First-principles data

formula, space group, experiment, theory, bulk modulus [GPa]
PtRhNiAl3, P4mm, -, DFT (PBEsol), 195
GaCrRuO6, P42nm, -, r2SCAN+U, 238
Sc2Zn2In, P4/mbm, -, r2SCAN meta-GGA, 79
La2AuSi2, C2/m, -, r2SCAN meta-GGA, 77
TiPt2, Cmcm, -, DFT (PBEsol), 229
RhPt2Ga8, C2/m, -, r2SCAN meta-GGA, 105
Sc2ZrAu2, P4/mbm, -, r2SCAN meta-GGA, 111
Sr2N3H, I41md, -, r2SCAN meta-GGA, 65
Cd7BeSeTe7, R3m, -, SevenNet-0 (machine-learned potential), 35
Hf2TiCrC4, C2/m, -, MACE-MPA-0 (machine-learned potential), 243
Zn5Se4Te, R3m, -, Stillinger-Weber (force field), 74
LaNiCuSi2, P4/nmm, -, PET-OMat-S (machine-learned potential), 113
Ir4InSn6, I-42m, -, r2SCAN meta-GGA, 126
TbAl3, R-3m, -, r2SCAN meta-GGA, 81
CaPdSn3, I4mm, -, r2SCAN meta-GGA, 66
Sr2Zn3(PO4)2(TeO3)2, P21/c, -, r2SCAN meta-GGA, 71
magnesite (MgCO3), R-3c, "bulk modulus 102.8 GPa (magnesite, 298 K)", BLYP, 99
MnCo2Al3, P4/mmm, -, r2SCAN meta-GGA, 130
Ag7NiAl8Te15I, P1, -, r2SCAN meta-GGA, 46
GdAl2, Fd-3m, bulk modulus 75.3 GPa, RPBE, 72
Mg2Hg5S7, R3m, -, MACE-MPA-0 (machine-learned potential), 51
MgSiO3, C2/m, MgSiO3 (Pnma): bulk modulus 264 GPa (Brillouin scattering), PET-OMAD-S+D3(BJ) (machine-learned potential), 143
La4Ga2Sn5, P2/m, -, r2SCAN meta-GGA, 61
Sr3Pd2Zn2P4, P-3m1, -, r2SCAN meta-GGA, 77
CaYBi, I4/mmm, -, r2SCAN+rVV10, 42
Ti3Pt2Al, P4/mmm, -, DFT (PBEsol), 173
C18H10CuN4O4, P-1, -, r2SCAN+rVV10, 21
V3CrIr4, Cmmm, -, r2SCAN meta-GGA, 261
PbCu2O4, I41/a, -, r2SCAN meta-GGA, 151
Ba2AuN, R-3m, -, r2SCAN+rVV10, 43
Sm6Co2In, Immm, -, r2SCAN meta-GGA, 48
Lu2WMo, P4mm, -, MACE-MPA-0 (machine-learned potential), 96